Al2 Cu3 Ga1 Se6 (space group No. 5), p-type carriers
functional: r2SCAN + SOC
remark: The undoped crystal's own electrons and holes change the coefficient by 10 μV/K or more up to 10¹⁸ per cm³ at 900 K, and the second set's often at heavier doping and lower temperature too. Those values hang on the gap, and on giving electrons and holes the same relaxation time. r2SCAN usually makes a gap too narrow. HSE06 gives these bands a gap of 1.87 eV
highest power factor over relaxation time (with a coefficient of at least 100 microvolt per K, 300 K): 9.6 ×10¹⁰ W/(m K² s)

Ag2 Ca2 La1 Sn2 (space group No. 166)
functional: r²SCAN
calculated band gap with spin-orbit coupling: 0.00 eV

LaIrCuZn (space group R3m), on the lattice of SrIrCuZn
functional: PBEsol+U
density of states within about 0.2 eV of the Fermi level: 0.507 states/eV per atom
mean Fermi velocity: 4.220 10⁵ m/s

Ca8Rh (space group Fm-3m)
functional: r²SCAN
nearest neighbours (Ca–Rh): 2.75 Å
nearest neighbours (Ca–Ca): 3.89 Å

H1 Li1 O1 (space group No. 129)
functional: r2SCAN and r2SCAN+rVV10
highest polar longitudinal frequency: 3839 cm-1

Ag1 Al2 Ga2 Y1 (space group No. 164)
functional: r²SCAN
states at the Fermi level: 0.17 per eV per atom

Ni1 O3 Se1 (space group No. 62), (001)-plane biaxial strain: -4.5%, cell clamped out of plane
functional: HSE
remark: not the ground state
net moment: 0.4 μB per atom

In3 Y2 Zn1 (space group No. 194)
functional: r²SCAN
interband ε2 (3 eV): 15
interband ε2 (5 eV): 6.3

lecontite (NH₄NaSO₄·2H₂O)
functional: r2SCAN+rVV10 shifted to the HSE06 gap
refractive index at long wavelengths: 1.48
electronic permittivity: 2.19
refractive index at 589 nm: 1.49
birefringence at long wavelengths: 0.032
birefringence at 589 nm: 0.032
Abbe number: 85
experiment: refractive index 1.44 (lecontite, at 589 nm, least principal value)

Ag2 B2 S3 Se1 (space group No. 5), H interstitial (Hᵢ), at the chemical potential limit most favorable to the defect
functional: r2SCAN with HSE06 band edges
formation energy with Fermi level in mid gap: 1.27 eV

Si5 V6 (space group No. 72)
functional: r²SCAN
vibrational free energy (50 K): 54 meV/atom
vibrational free energy (100 K): 53 meV/atom
vibrational free energy (200 K): 45 meV/atom
vibrational free energy (298 K): 28 meV/atom
vibrational free energy (600 K): -63 meV/atom
vibrational free energy (1000 K): -240 meV/atom

A15 Fe (space group No. 223), biaxially strained by -1.2% in the (001) plane
functional: GGA-PBEsol
density of states within about 0.2 eV of the Fermi level: 1.233 states/eV per atom
spin polarisation near the Fermi level: 60.21 %
largest spin moment on one atom: 2.109 μB
energy relative to the unstrained cell: 5.200 meV/atom
mean in-plane stress, positive in tension: -6.392 GPa
experiment: unstrained Fe (γ (fcc), Fm-3m): ordered moment 0.7 μB (for Fe, approximate, metastable γ-Fe at low temperature)

La2 Mg2 Y3 (space group No. 65)
functional: r²SCAN
plasma frequency: 2.56 eV
rms Fermi velocity: 2.85 ×10⁵ m/s
resistivity times mean free path: 23.3 ×10⁻¹⁶ Ω m²
lowest plasma frequency: 0.83 eV
highest plasma frequency: 3.30 eV
resistivity times mean free path along best axis: 14.5 ×10⁻¹⁶ Ω m²

Cu1 Pt1 W1(100) slab (space group No. 129), d_slab = 5.5 Å
functional: vdW-DF
remark: doubtful: it includes the strain energy of another functional's geometry
surface energy: 2.1 J/m²

Tb (space group R-3m)
functional: r²SCAN
remark: metallic, and in good metals electrons carry most of the heat
bulk over shear modulus: 1.49
longitudinal sound speed: 3.03 km/s
transverse sound speed: 1.81 km/s
mean sound speed: 2.00 km/s
Debye temperature: 186 K
minimum lattice thermal conductivity: 0.36 W/(m K)
experiment: Tb (P63/mmc): longitudinal speed of sound 2920 m/s (293 K), transverse speed of sound 1.69 km/s, Debye temperature 176 K (calorimetric, limit T to 0 K)

Fr3 O8 V3 (space group No. 164)
functional: HSE
calculated band gap: 2.6 eV

Ge2 Mo2 Ta1 Zr1 (space group No. 99)
functional: optB86b-vdW
remark: doubtful: it includes the strain energy of another functional's geometry
energy of formation: -0.3 eV per atom

Cr3 Cu2 Mn1 Se8 (space group No. 166), temp. 300 K
functional: r²SCAN
frequency below which heat is carried in 100 nm grains (50%): 60 cm-1
frequency below which heat is carried in 100 nm grains (90%): 130 cm-1

Cr5 In1 Se8(40-1) slab (space group No. 8), outermost layer Se, subsurface Cr, Se, 2 Se, Cr and In and, on the other side, outermost layer 2 Se, subsurface Cr and CrSe
functional: r²SCAN
mean surface energy: 0.47 J/m²
mean tensile surface stress averaged over directions: 0.4 N/m

C₁₈H₁₀Cl₂N₂ (space group No. 14)
functional: r2SCAN+rVV10
electrons per atom (filled shells, Cl 3p): 5.1
band centre from the valence band top (filled shells, Cl 3p): -3.64 eV

CaNiIrGa2 (space group I-4m2)
functional: r²SCAN
remark: metallic, and in good metals electrons carry most of the heat
bulk over shear modulus: 2.30
longitudinal sound speed: 4.41 km/s
transverse sound speed: 2.31 km/s
mean sound speed: 2.59 km/s
Debye temperature: 298 K
minimum lattice thermal conductivity: 0.75 W/(m K)

Cr2 F12 Mg1 (space group No. 2)
functional: r2SCAN+U+rVV10
elastic constant (C24): 4.0 GPa
elastic constant (C25): 1.1 GPa
elastic constant (C26): -1.9 GPa
elastic constant (C34): 0.4 GPa
elastic constant (C35): 2.7 GPa
elastic constant (C36): -1.4 GPa

AlGeO3 (space group P-31m)
functional: HSE
calculated least direct gap: 4.99 eV
calculated band gap with spin-orbit coupling: 4.99 eV

Ir1 O9 P3 (space group No. 2), O vacancy (VO), Wyckoff position 2i (0.33, 0.88, 0.07)
functional: HSE
remark: further charges may be stable
transition level above valence band (0/-1): 3.17 eV
transition level below conduction band (0/-1): 1.06 eV